Computed values

formula	space group	system	expt.	theory	calculated band gap [eV]
Pt2AgCu3	P4/mmm	-	-	PBEsol+SOC	0.00
Rb2AgNbSe4	Fddd	-	-	HSE06 hybrid DFT	2.60
Mo3WO12	Cm	-	-	PBE0	3.24
Al4InP2Sb3	Imm2	+1.5% uniaxial strain along [001], other dimensions held	-	HSE06 hybrid DFT	1.38
NaLiS	P4/nmm	-	-	HSE06 hybrid DFT	4.21
Ga2SeTe2	Imm2	biaxially strained by +2% in the (001) plane	unstrained Ga2SeTe2 (defect zincblende, vacancies without long-range order, F-43m): band gap 1.27 eV (optical transmission and reflectance)	LAK	1.62
ordered Sc0.5Ga0.25Al0.25N	I-4	biaxially strained by +2.4% in the (001) plane	-	M11	8.85
CsAgMnBr4	P21/m	-	-	HSE06 hybrid DFT	3.83